tetragonal W3MoO12 (I4mm, no. 107), +1% (110) biaxial strain
functional: HSE
calculated minimum direct energy gap: 1.466 eV
elastic strain energy: 1.602 meV per atom
average in-plane stress (σxx + σyy)/2 (tensile > 0): 2.095 GPa

beta-divanadium pentoxide, under uniaxial strain of +1.2% in the [100] direction
functional: HSE06+D3(BJ)
calculated minimum direct energy gap: 3.396 eV
elastic strain energy: 0.736 meV per atom
σ_uniaxial (tensile > 0): 1.690 GPa
experimental value: unstrained V2O5 (Pmmn): smallest direct gap 2.3 eV (powder, diffuse reflectance)